Fe2 Ge1 Ni6 [C2/m] by r2SCAN → field gradient Vzz (Fe) -0.81 ×10²¹ V/m², field gradient's asymmetry (Fe) 0.35, field gradient Vzz (Ge) 1.80 ×10²¹ V/m², field gradient's asymmetry (Ge) 0.05, quadrupole coupling size (Ge) 8.53 MHz, highest NQR line (Ge) 1.42 MHz
Zn9Mn3(PO4)8 [P-1] by r²SCAN+U → other spins edge below the valence band top 0.02 eV, other spins edge above the conduction band bottom 0.04 eV
Mo1 O8 Rb1 S2 [P-3], for T = 300 K by r²SCAN+U → cubic forces at classical thermal displacements percent of harmonic 13
rubidium 2-thiobarbiturate [C2/m] by r2SCAN → energy above hull 78 meV/atom, cohesive energy 4.93 eV/atom, density 2.25 g/cm³
Br4 F2 Pa1 Tl2 [C2/m] by HSE06 → sizes of the largest moments within atomic spheres (Pa) 0.76 μB
La3NiGe3 [C2/m] by r2SCAN → mean Bader charge (La) 1.31 e, mean Bader charge (Ni) -0.59 e, mean Bader charge (Ge) -1.11 e
Hf1 K2 Mg1 S4 [P2/m] by r2SCAN → energy above hull 0.0 meV/atom, cohesive energy 4.41 eV/atom, density 3.71 g/cm³, formation energy with spin-orbit coupling -1.712 eV/atom
Ru4 Sc1 Zr3 [Pmmm] by r2SCAN → theoretical band gap 0.0 eV
La4 N2 P1 Te2 [C2/m] by r²SCAN+rVV10 → electron mass (along c) 3.2 m_e, electron mass (along b) 7.7 m_e, electron mass (normal to the bc plane) 15 m_e
C8H8ClN3O5Ru [P-1] by r²SCAN+rVV10 → electrons per atom (filled shells, N 2p) 3.5, band centre from the valence band top (filled shells, N 2p) -5.80 eV, electrons per atom (filled shells, H 1s) 0.6, band centre from the valence band top (filled shells, H 1s) -6.58 eV, electrons per atom (filled shells, Cl 3p) 5.6, band centre from the valence band top (filled shells, Cl 3p) -1.74 eV
Rb2MgH4 [Pnma] by HSE06 → theoretical band gap 5.0 eV
alpha-triphosphorus pentanitride [C2/c], nitrogen self-interstitial by r²SCAN with HSE06 band edges (remark: further charges may be stable) → transition level above valence band (+1/0) 1.83 eV, transition level below conduction band (+1/0) 3.22 eV, transition level above valence band (0/-1) 2.67 eV, transition level below conduction band (0/-1) 2.39 eV, transition level above valence band (-1/-3) 2.73 eV, transition level below conduction band (-1/-3) 2.32 eV
interfacial S occupying the As site at the Ag(110)/GaAs(110) contact, 2.2×10¹⁴ cm⁻² by r2SCAN (remark: a lone dopant may differ; an idealized interface; this method failed its lab check on Si and Ge) → electron barrier 0.56 eV, hole barrier 0.40 eV
HfZr3S6Se2 [Cm] by LDA (remark: doubtful: it includes the strain energy of another functional's geometry) → energy of formation -1.6 eV/atom
Ag2HgSiO4 [Fmm2], holes by r²SCAN + SOC (remark: The undoped crystal's own electrons and holes change the coefficient by 10 μV/K or more up to 10²⁰ per cm³ at 300 K, up to 10²¹ at 600 K and up to 10²¹ at 900 K, and the second set's often at heavier doping and lower temperature too. Those values, of which some even have their sign reversed, hang on the gap, and on giving electrons and holes the same relaxation time. r2SCAN usually makes a gap too narrow. HSE06 gives these bands a gap of 1.09 eV) → Seebeck coefficient at 600 K (doping 1e+18 per cm³) -84 μV/K, Seebeck coefficient at 600 K (doping 1e+19 per cm³) -77 μV/K, Seebeck coefficient at 600 K (doping 1e+20 per cm³) 25 μV/K, Seebeck coefficient at 600 K (doping 1e+21 per cm³) 166 μV/K
As2 Cu2 O4 Se2 Y1 [C2/m] by r2SCAN → mean Bader charge (Y) 2.33 e, mean Bader charge (Cu) 0.45 e, mean Bader charge (As) 1.60 e, mean Bader charge (O) -1.30 e, mean Bader charge (Se) -0.62 e
theta-alumina [C2/m], biaxial ε∥ = +2%, (001) plane by r2SCAN → volume 10 Å³/atom; vs experimental value: unstrained Al2O3 (C2/m): volume = 9.37 Å³/atom (diffraction)
Ba4 O8 Rh1 Sb1 [Cmmm], vacant oxygen site, Wyckoff site 4j, x = 0, y = 0.35, z = 0.5, optimal growth conditions for forming the defect by r²SCAN with HSE06 band edges → formation energy with Fermi level in mid gap 1.69 eV
Hg2(CN2)Cl2 [P21/c] by r2SCAN → mean Bader basin volume (Hg) 21.8 Å³, mean Bader basin volume (C) 6.9 Å³, mean Bader basin volume (N) 16.4 Å³, mean Bader basin volume (Cl) 29.3 Å³
K1 Se3 [C2] by r²SCAN+rVV10 → bulk modulus 14 GPa
Sb1 Sc5 Si2 [Fmmm], niobium at the scandium position (9-fold site), 1 of 20 replaced by PBEsol → density of states within about 0.4 eV of the Fermi level 1.181 states/eV per atom
In1 S4 U1 [P2/m] by r²SCAN+rVV10 → theoretical band gap 1.2 eV
LaMn2B6 [Immm], no spin by r2SCAN → energy of formation -0.4 eV/atom
Cd2 Mg1 Se6 Zn3 [P3m1] by PBEsol (remark: doubtful) → mean electronic relative permittivity 7.030, mean lattice thermal conductivity at 300 K 5.067 W/(m K), lattice thermal conductivity across the c axis at 300 K 5.679 W/(m K), lattice thermal conductivity along the c axis at 300 K 3.845 W/(m K), mean lattice thermal conductivity at 300 K with a single isotope of each element 5.213 W/(m K), long-wavelength refractive index (mean over directions) 2.651
As1 P1 Sn1 Zn1 [I212121], phosphorus on the arsenic site, optimal growth conditions for forming the defect by r²SCAN with HSE06 band edges → formation energy with Fermi level at valence band top (charge 0) -0.04 eV
Co1 In1 La1 O5 [Pnma] by r²SCAN+U → theoretical band gap 0.0 eV
CaF2-type nickel disilicide, (111) plane strained biaxially by +3.6%, remaining dimensions unchanged by GFN1-xTB (tight binding) → lowest optical phonon at the zone centre (negative if imaginary) 104.5 cm⁻¹
Ag1 Ga1 La1 Sc1 [F-43m] by r2SCAN → nearest neighbours (La–Ag) 3.14 Å, nearest neighbours (Sc–Ga) 3.14 Å
C6H14N2O10 [P-1] by r²SCAN+rVV10 → electron density of states mass 5.9 m_e, effective density of conduction states at 300 K 3.6e+20 per cm³, distance to the next conduction band 0.01 eV, hole mass 3.5 m_e, hole density of states mass 5.8 m_e, effective density of valence states at 300 K 3.5e+20 per cm³
Ni6PtSb [P-6m2] by r2SCAN → energy of formation -0.1 eV/atom
Ag1 S8 Sc5 [F-43m] by r2SCAN → highest phonon frequency 401 cm-1, highest longitudinal phonon frequency at gamma 401 cm-1, mean phonon frequency 216 cm-1, Debye temperature of the mean phonon frequency 415 K, widest phonon gap 20 cm-1, zero point energy 40.2 meV/atom
Co2 Ge2 Hf1 Ni1 [P-4m2] by MACE-MPA-0 (machine-learned potential) (remark: without LO-TO splitting) → top optical phonon 223 cm-1